Simulation summary

tetragonal Cs2Cu2CrS4 in P4_2/mcm, No. 132 by r2SCAN => E_hull 0.0 meV/atom, cohesion energy 3.67 eV/atom, calculated density 4.32 g/cm3
monoclinic NaPbMnBr5 in C2/c, No. 15 by r2SCAN+U+rVV10 => sodium electric field gradient (Vzz) 0.84 ×10²¹ V/m², η of the EFG at Na 0.60, modulus of the sodium nuclear quadrupole coupling e²Qq/h 2.10 MHz, maximum sodium nuclear quadrupole resonance (NQR) frequency 1.11 MHz, lead electric field gradient (Vzz) -12.4 ×10²¹ V/m², η of the EFG at Pb 0.84
tetragonal Sr2AgAu3Sn4 in P-4m2, No. 115 by r2SCAN => N(EF) with SOC 0.36 per eV per atom
rutile titanium(IV) oxide, defect pair of a Mg atom occupying a Ti lattice site and an Al atom occupying a Ti lattice site (Mg(Ti)–Al(Ti)) by HSE06 (remark: sensitive to the host's soft mode; shallow levels aren't counted) => min. stable charge state -3 e
orthorhombic HfSi (110) deposited on SiC (110) [F-43m] by r2SCAN+rVV10 => minimum distance across the interface d_min 1.92 angstrom, interface dipole -0.86 eV
tetragonal K2Na2OSe in P4mm, No. 99, -0.8% biaxial strain in the (100) plane by mBEEF => V/N 22.1 Å^3/atom
orthorhombic Y6Zn2In in Immm, No. 71 by r2SCAN => ħω_p 1.56 eV, Fermi velocity vF (rms) 1.81 ×10⁵ m/s, product of resistivity and mean free path 39.5 ×10⁻¹⁶ Ω m², minimum plasma frequency 1.22 eV, largest principal value of ωp 1.71 eV, best-axis ρλ 32.0 ×10⁻¹⁶ Ω m²
NaCl-type yttrium monoselenide, at 3 GPa by rSCAN => V/N 23.0 Å^3/atom [experiment: YSe (Fm-3m) at ambient pressure: volume = 23.76 Å³/atom (diffraction)]
tetragonal VMn2Ge in P4/mmm, No. 123, +1.2% biaxial strain in the (100) plane by OFR2 (remark: doubtful) => V/N 11.8 Å^3/atom
Ba2YMoO6 in I4/mmm by r2SCAN+U => average Bader volume of Ba 22.9 Å³, average Bader volume of Y 11.8 Å³, average Bader volume of Mo 9.1 Å³, average Bader volume of O 13.7 Å³
TiTe2/1L HfSe2 junction by r2SCAN+rVV10 => ideal work of separation (unrelaxed) 0.302 J m-2, height of the monolayer above the substrate surface 3.293 angstrom, WF of the contact 5.027 eV, vacuum level shift on adding the 2D layer 0.059 eV
Ti4CN in P21/c, (100) surface, ending in Ti over C and, on the other side, ending in Ti over N by r2SCAN => γ_avg 2.81 J m-2, average isotropic surface stress (positive = tensile) 1.9 N/m